* Sc2ReC2 (space group C2/m): r2SCAN+rVV10 atomic volume 13.8 Å^3/atom
* Lu$_{2}$TiO$_{5}$ (space group Pnma, no. 62): HSE06 atomic volume 12.8 Å^3/atom
* ScUO4 (space group C2/c): r2SCAN atomic volume 11.8 Å^3/atom
* YSiI (space group P-3m1, no. 164): PBE atomic volume 30.3 Å^3/atom
* gallium-I, P = 10 GPa: PBE atomic volume 17.9 Å^3/atom; vs observed: Ga (Cmce) at ambient pressure: volume = 19.59 Å³/atom (diffraction)
* Li3B2O4F (space group C2/c): PBEsol atomic volume 8.6 Å^3/atom
* β-cadmium indium selenide (space group I-4, no. 82): PET-OMat-S (machine-learned potential) atomic volume 30.5 Å^3/atom
* KNa4LiBi2 (space group R-3m): r2SCAN+rVV10 atomic volume 27.7 Å^3/atom
* rhombohedral LaAlO3 (space group R-3c), at 8 GPa: SCAN atomic volume 10.5 Å^3/atom; vs observed: LaAlO3 (R-3c) at ambient pressure: volume = 11.05 Å³/atom (diffraction)
* CaPtAl (space group Pnma): r2SCAN atomic volume 19.9 Å^3/atom; vs observed: volume = 19.82 Å³/atom (293 K, diffraction)
* K2TlRhF6 (space group R3): r2SCAN atomic volume 17.2 Å^3/atom
* Ac$_{4}$Sn$_{3}$ (space group I-43d, no. 220): r2SCAN+rVV10 atomic volume 37.6 Å^3/atom
* MgTiSe$_{3}$ (space group R-3, no. 148): PBEsol atomic volume 21.7 Å^3/atom
* Heusler Co$_{2}$FeGe: r2SCAN atomic volume 11.6 Å^3/atom
* NbNS (space group R-3m, no. 166): r2SCAN+rVV10 atomic volume 15.4 Å^3/atom
* KCON (space group R-3c, no. 167): r2SCAN atomic volume 14.2 Å^3/atom
* AlB2-type niobium diboride, (11-20)-plane biaxial strain: -1%: r2SCAN atomic volume 9.1 Å^3/atom
* Ni$_{2}$Ta$_{6}$C$_{3}$S$_{6}$ (space group P-3m1, no. 164): r2SCAN+rVV10 atomic volume 14.5 Å^3/atom
* NaAgO$_{2}$ (space group C2/c, no. 15): r2SCAN atomic volume 12.4 Å^3/atom
* Li$_{2}$NiOsH$_{6}$ (space group Fm-3m, no. 225): r2SCAN atomic volume 7.5 Å^3/atom
* AlB2-type magnesium diboride: r2SCAN atomic volume 9.5 Å^3/atom; vs observed: volume = 9.68 Å³/atom (diffraction)
* AlB2-type zirconium diboride, P = 2.5 GPa: PBEsol atomic volume 10.0 Å^3/atom; vs observed: ZrB2 (P6/mmm) at ambient pressure: volume = 10.18 Å³/atom (diffraction)
* B$_{2}$NP (space group P-4m2, no. 115): LDA atomic volume 8.5 Å^3/atom
* Sc2HfSe4 (space group Cmmm): PBEsol atomic volume 21.5 Å^3/atom